First-principles data

Task: estimate the r2SCAN result for tetragonal Ba1 Pd2 Zn2 (space group I4/mmm, No. 139).
Answer: nearest-neighbour Pd–Zn distance 2.56 angstrom and nearest-neighbour Ba–Pd distance 3.42 angstrom

Q: What does r2SCAN give for hexagonal As1 C2 Ta4 Zn1 (space group P-6m2, No. 187)?
A: The zinc electric field gradient (Vzz) is -8.87 ×10²¹ V/m², the EFG asymmetry parameter η at the Zn site is 0.00, the size of the Zn NMR quadrupolar coupling CQ is 26.2 MHz, the position of the highest-frequency peak in the zinc NQR spectrum is 7.85 MHz, the carbon electric field gradient (Vzz) is 0.16 ×10²¹ V/m² and the EFG asymmetry parameter η at the C site is 0.00.

Q: What does r²SCAN with spin–orbit coupling give for TiCoRhCu (space group Pmmm)?
A: The m_orb(Co) for M ∥ b is 0.060 Bohr magnetons, the m_orb(Rh) for M ∥ b is 0.015 Bohr magnetons, the m_orb(Ti) for M ∥ c is -0.005 Bohr magnetons, the m_orb(Co) for M ∥ c is 0.065 Bohr magnetons and the m_orb(Rh) for M ∥ c is 0.016 Bohr magnetons.

Q: What does LDA give for monoclinic ordered Mg0.5Cd0.5S0.5Te0.25Se0.25 (space group Pm, No. 6)?
A: The E_f is -0.91 eV per atom.

Task: estimate the r²SCAN+rVV10 with HSE06 band edges result for hydrogen in an interstitial position (H_i) in monoclinic I3 Re1 (space group P2_1/m, No. 11) (in the growth that favours it most).
Answer: charge-state 0 formation energy (EF at the VB maximum) 1.60 eV and charge-state -1 formation energy (EF at the VB maximum) 2.54 eV

Q: What does r²SCAN+rVV10 give for La6PtSe3S2 (space group C2/m)?
A: The PDOS(EF) of lanthanum 5d orbitals per eV per atom of La is 0.70, the PDOS(EF) of lanthanum 4f orbitals per eV per atom of La is 0.12, the PDOS(EF) of platinum 5d orbitals per eV per atom of Pt is 0.091, the PDOS(EF) of selenium 4p orbitals per eV per atom of Se is 0.072 and the PDOS(EF) of sulfur 3p orbitals per eV per atom of S is 0.045.

Task: estimate the r²SCAN with spin–orbit coupling result for hole carriers in tetragonal Ba3 O6 Y2 (space group I4/mmm, No. 139).
Answer: Seebeck coefficient α for a doping density of 1e+18/cm³ at 900 K 783 μV K⁻¹, Seebeck coefficient α for a doping density of 1e+19/cm³ at 900 K 585 μV K⁻¹, Seebeck coefficient α for a doping density of 1e+20/cm³ at 900 K 389 μV K⁻¹ and Seebeck coefficient α for a doping density of 1e+21/cm³ at 900 K 211 μV K⁻¹

Task: estimate the r2SCAN result for cubic Bi6 O19 Sr4 (space group I23, No. 197).
Answer: K/μ 1.76, vl 3.72 km s⁻¹, transverse sound velocity 2.12 km s⁻¹, average sound speed v_avg 2.35 km s⁻¹, Debye temp. 279 K and minimum lattice thermal conductivity 0.70 W/m-K

Q: What does r²SCAN+rVV10 with HSE06 band edges give for lithium incorporated on the magnesium sublattice (Li_Mg) in trigonal ordered Mg0.5Hg0.5Se (space group P3m1, No. 156)?
A: The (1-/0) CTL above the VBM is 0.06 eV and the (1-/0) CTL below the CBM is 1.08 eV.

Task: estimate the r2SCAN result for monoclinic Ho2 O6 S1 (space group C2/c, No. 15).
Answer: electronic part of the relative permittivity (εel) 3.53, ε_ionic 9.46, refractive index n 1.88, n_max − n_min 0.080, sub-bandgap reflectance 0.093 and optical polarizability 11.3 Å³ per formula unit

Task: estimate the r2SCAN result for orthorhombic As1 K1 O2 (space group Pbcm, No. 57).
Answer: G-modulus 15.6 GPa, Young's modulus 38.8 GPa, Poisson ratio (ν) 0.25, density ρ 3.37 g/cm³, bulk modulus 21.5 GPa and universal anisotropic index 3.5

Task: estimate the r²SCAN+rVV10 result for C13H18BrNO2 (space group P21).
Answer: nitrogen electric field gradient (Vzz) -1.93 ×10²¹ V/m², EFG asymmetry parameter η at the N site 0.69, size of the N NMR quadrupolar coupling CQ 0.956 MHz, position of the highest-frequency peak in the nitrogen NQR spectrum 0.882 MHz, bromine electric field gradient (Vzz) -6.72 ×10²¹ V/m² and EFG asymmetry parameter η at the Br site 0.76

Task: estimate the r2SCAN result for monoclinic Ag2 Bi1 F6 (space group C2/m, No. 12).
Answer: me*[001] 5.2 m0 and conduction-band effective mass along the bc-plane normal 9.1 m0

Q: What does r²SCAN+rVV10 with HSE06 band edges give for P63/mmc Na3As(10-11) on I-42d CuGaS2(103)?
A: The barrier height for holes going from the film to the substrate is 0.874 eV and the barrier height for electrons going from the substrate to the film is -0.594 eV.

Task: estimate the r²SCAN+rVV10 shifted to the HSE06 gap result for monoclinic Cs1 Te1 Tl1 (space group C2/m, No. 12).
Answer: calculated absorption edge offset above Eg 0.20 eV, E_onset (direct absorption, α = 10/μm) 2.51 eV, direct absorption coefficient at 589 nm 5.4 per μm and ideal solar conversion efficiency of a 0.5 micron thick PV cell without phonon-assisted absorption 21.0 %

Q: What does HSE06 give for YLuCuO2 (space group I4mm)?
A: The calculated band gap is 0.00 eV.

Task: estimate the r2SCAN result for triclinic Ga3 N5 Sr3 (space group P-1, No. 2).
Answer: G-modulus 49 GPa and Young's modulus 127 GPa

Q: What does r2SCAN give for a (001)-oriented slab of Cd1 Na1 O2 Rb1 (about 7 Å thick (on the ordered crystal's own axes), with K for the outermost Rb)?
A: The ionisation energy is 4.06 eV.

Q: What does HSE06 give for scandium incorporated on the hafnium sublattice paired with silicon incorporated on the hafnium sublattice (Sc_Hf–Si_Hf) in monoclinic HfO2 (space group P2_1/c, No. 14)?
A: The (1-/0) CTL above the VBM is 1.06 eV, the (1-/0) CTL below the CBM is 4.63 eV, the (2-/1-) CTL above the VBM is 4.82 eV and the (2-/1-) CTL below the CBM is 0.87 eV.

Q: What does r2SCAN give for cubic Al1 Cr1 Mn1 Nb1 (space group F-43m, No. 216)?
A: The average Bader charge of Nb is 0.45 e, the average Bader charge of Cr is -0.27 e, the average Bader charge of Mn is -0.95 e and the average Bader charge of Al is 0.77 e.

Q: What does r2SCAN give for tetragonal Au4 Ca5 Zn1 (space group P4/mmm, No. 123)?
A: The resistivity × MFP, worst axis is 11.2 ×10⁻¹⁶ Ω m².

Q: What does a Pourbaix diagram (r²SCAN+rVV10, with tabulated energies of ions and oxides) give for hexagonal S2 V1 (space group P-62c, No. 190) (pH: 7)?
A: The Gibbs free energy relative to the stable Pourbaix phases at 1.23 V and pH 7 is 6.07 eV per atom, the fraction of atoms, not counting oxygen and hydrogen, that pass into solution or the gas phase at pH 7 and a potential of 1.23 V is 100 % and the volume of O-bearing solid corrosion products normalized to the volume of material consumed (pH 7, 1.23 V) is 0.0.

Q: What does r²SCAN with HSE06 band edges give for hydrogen in an interstitial position (H_i) in orthorhombic F2 Mg2 O3 Se1 (space group Pnma, No. 62)?
A: The ZPL energy for electron capture by the +1 charge state is 3.65 eV, the structural relaxation energy after a defect of charge +1 captures an electron is 2.15 eV, the mean phonon energy Eph for capture of an electron by the +1 charge state is 63 meV, the lower-bound estimate of the Huang–Rhys parameter S for electron trapping in charge state +1 is 34.0, the configuration-coordinate crossing-point barrier for electron capture by the +1 charge state is 0.26 eV and the peak emission energy Eem for electron capture at charge +1 (if radiative) is 1.49 eV.

Q: What does r²SCAN+U+rVV10 give for trigonal Cl6 Na1 Np1 V1 (space group P-31c, No. 163)?
A: The E_above_hull is 58 meV/atom, the density ρ is 3.77 g/cm³ and the ΔHf (incl. SOC) is -2.009 eV per atom.

Task: estimate the r²SCAN+rVV10 result for monoclinic Cl4 F2 Np1 Tl2 (space group C2/m, No. 12).
Answer: average Bader charge of Tl 0.81 e, average Bader charge of Np 2.49 e, average Bader charge of Cl -0.67 e and average Bader charge of F -0.71 e

Q: What does r2SCAN give for antiperovskite Co3SnC (space group Pm-3m, No. 221)?
A: The elastic constant C11 is 401 GPa, the elastic constant C12 is 132 GPa and the elastic constant C44 is 88.4 GPa.

Q: What does r²SCAN+rVV10 give for monoclinic Be1 Br4 Li1 Rb1 (space group P2_1/m, No. 11)?
A: The m*h,b is 0.51 m0 and the m*h,a is 6.7 m0.

Task: estimate the PBEsol result for orthorhombic ordered Ga0.5Al0.5BAs2 (space group Amm2, No. 38).
Answer: hole effective mass mh* harmonically averaged over directions 0.186 m0, Voigt–Reuss–Hill shear modulus 64.10 GPa, polycrystalline Young's modulus (Hill) 157.4 GPa, VRH Poisson's ratio 0.228 and empirical Vickers hardness estimate 9.679 GPa

Task: estimate the r²SCAN with spin–orbit coupling result for rhombohedral Mn1 Pd2 Sn4 (space group R-3m, No. 166).
Answer: magnetocrystalline anisotropy constant -0.39 MJ/m³ and magnetocrystalline anisotropy energy -0.37 meV per magnetic atom

Q: What does r2SCAN give for Hf3CuAu2Al3 (space group P-62m)?
A: The interband imaginary permittivity ε″ at 3 eV is 16 and the interband imaginary permittivity ε″ at 5 eV is 11.

Q: What does r²SCAN with HSE06's shift give for amorphous Sn55Zn21Mg17In7 oxide (remark: a learned potential made the glass)?
A: The real part of the refractive index at 633 nm is 2.013.

Q: What does PBEsol give for orthorhombic H1 Li1 S1 (space group Ama2, No. 40)?
A: The maximum phonon frequency at Γ (simulation cell) is 2561 cm^-1.